First-principles data

When Cu3SbSe4 (I-42m) is measured, the standard entropy is 358 J/(mol K) (298 K, EMF). r²SCAN gives Cu3SbSe4 (P-43m) a vibrational entropy S_vib at T = 50 K of 48.0 J/(mol K), a vibrational entropy S_vib at T = 100 K of 125.6 J/(mol K), a vibrational entropy S_vib at T = 200 K of 240.8 J/(mol K), a vibrational entropy S_vib at T = 298 K of 316.0 J/(mol K), a vibrational entropy S_vib at T = 600 K of 452.8 J/(mol K) and a vibrational entropy S_vib at T = 1000 K of 553.6 J/(mol K).
r²SCAN+rVV10 gives AsSeS (P21) a vibrational entropy S_vib at T = 50 K of 24.0 J/(mol K), a vibrational entropy S_vib at T = 100 K of 49.5 J/(mol K), a vibrational entropy S_vib at T = 200 K of 88.2 J/(mol K), a vibrational entropy S_vib at T = 298 K of 114.9 J/(mol K), a vibrational entropy S_vib at T = 600 K of 165.0 J/(mol K) and a vibrational entropy S_vib at T = 1000 K of 202.8 J/(mol K).
When NiTiO3 (R-3) is measured, the standard entropy is 90.9 J/(mol K) (polycrystal, 298.15 K, heat-pulse calorimetry). r²SCAN+U predicts that LiNbO3-type nickel titanate (NiTiO3) has a vibrational entropy S_vib at T = 50 K of 2.0 J/(mol K), a vibrational entropy S_vib at T = 100 K of 14.0 J/(mol K), a vibrational entropy S_vib at T = 200 K of 49.5 J/(mol K), a vibrational entropy S_vib at T = 298 K of 83.0 J/(mol K), a vibrational entropy S_vib at T = 600 K of 157.0 J/(mol K) and a vibrational entropy S_vib at T = 1000 K of 218.0 J/(mol K).
r²SCAN predicts that NaAlGe (P4/nmm) has a vibrational entropy S_vib at T = 50 K of 8.1 J/(mol K), a vibrational entropy S_vib at T = 100 K of 30.0 J/(mol K), a vibrational entropy S_vib at T = 200 K of 68.7 J/(mol K), a vibrational entropy S_vib at T = 298 K of 95.7 J/(mol K), a vibrational entropy S_vib at T = 600 K of 145.8 J/(mol K) and a vibrational entropy S_vib at T = 1000 K of 183.6 J/(mol K).
r²SCAN+rVV10 gives LaTeCl (P4/nmm) a vibrational entropy S_vib at T = 50 K of 15.9 J/(mol K), a vibrational entropy S_vib at T = 100 K of 46.8 J/(mol K), a vibrational entropy S_vib at T = 200 K of 90.9 J/(mol K), a vibrational entropy S_vib at T = 298 K of 119.4 J/(mol K), a vibrational entropy S_vib at T = 600 K of 170.7 J/(mol K) and a vibrational entropy S_vib at T = 1000 K of 208.5 J/(mol K).
r²SCAN predicts that KNaCdO2 (C2/c) has a vibrational entropy S_vib at T = 50 K of 18.5 J/(mol K), a vibrational entropy S_vib at T = 100 K of 52.5 J/(mol K), a vibrational entropy S_vib at T = 200 K of 110.0 J/(mol K), a vibrational entropy S_vib at T = 298 K of 152.5 J/(mol K), a vibrational entropy S_vib at T = 600 K of 234.0 J/(mol K) and a vibrational entropy S_vib at T = 1000 K of 296.5 J/(mol K).
r²SCAN gives SrAg2RhF8 (P2/m) a vibrational entropy S_vib at T = 50 K of 42 J/(mol K), a vibrational entropy S_vib at T = 100 K of 118 J/(mol K), a vibrational entropy S_vib at T = 200 K of 251 J/(mol K), a vibrational entropy S_vib at T = 298 K of 349 J/(mol K), a vibrational entropy S_vib at T = 600 K of 544 J/(mol K) and a vibrational entropy S_vib at T = 1000 K of 694 J/(mol K).
r²SCAN predicts that potassium zinc pyrophosphate (K2ZnP2O7) (P42/mnm) has a vibrational entropy S_vib at T = 50 K of 22 J/(mol K), a vibrational entropy S_vib at T = 100 K of 74 J/(mol K), a vibrational entropy S_vib at T = 200 K of 170 J/(mol K), a vibrational entropy S_vib at T = 298 K of 246 J/(mol K), a vibrational entropy S_vib at T = 600 K of 413 J/(mol K) and a vibrational entropy S_vib at T = 1000 K of 553 J/(mol K).
r²SCAN+rVV10 gives BiSe2 (C2/m) a vibrational entropy S_vib at T = 50 K of 26.4 J/(mol K), a vibrational entropy S_vib at T = 100 K of 60.6 J/(mol K), a vibrational entropy S_vib at T = 200 K of 106.2 J/(mol K), a vibrational entropy S_vib at T = 298 K of 134.7 J/(mol K), a vibrational entropy S_vib at T = 600 K of 186.3 J/(mol K) and a vibrational entropy S_vib at T = 1000 K of 224.1 J/(mol K).
r²SCAN+U gives YCoTeO6 (P-31c) a vibrational entropy S_vib at T = 50 K of 7.2 J/(mol K), a vibrational entropy S_vib at T = 100 K of 30.6 J/(mol K), a vibrational entropy S_vib at T = 200 K of 89.1 J/(mol K), a vibrational entropy S_vib at T = 298 K of 144.9 J/(mol K), a vibrational entropy S_vib at T = 600 K of 274.5 J/(mol K) and a vibrational entropy S_vib at T = 1000 K of 382.5 J/(mol K).
r²SCAN predicts that Si7C (P-43m) has a vibrational entropy S_vib at T = 50 K of 4.0 J/(mol K), a vibrational entropy S_vib at T = 100 K of 24.8 J/(mol K), a vibrational entropy S_vib at T = 200 K of 80.0 J/(mol K), a vibrational entropy S_vib at T = 298 K of 133.6 J/(mol K), a vibrational entropy S_vib at T = 600 K of 252.8 J/(mol K) and a vibrational entropy S_vib at T = 1000 K of 349.6 J/(mol K).
As measured, LiHF2 (R-3m) has a standard entropy of 71 J/(mol K). r²SCAN gives lithium bifluoride (LiHF2) (R-3m) a vibrational entropy S_vib at T = 50 K of 2.8 J/(mol K), a vibrational entropy S_vib at T = 100 K of 14.8 J/(mol K), a vibrational entropy S_vib at T = 200 K of 42.8 J/(mol K), a vibrational entropy S_vib at T = 298 K of 66.0 J/(mol K), a vibrational entropy S_vib at T = 600 K of 117.6 J/(mol K) and a vibrational entropy S_vib at T = 1000 K of 162.4 J/(mol K).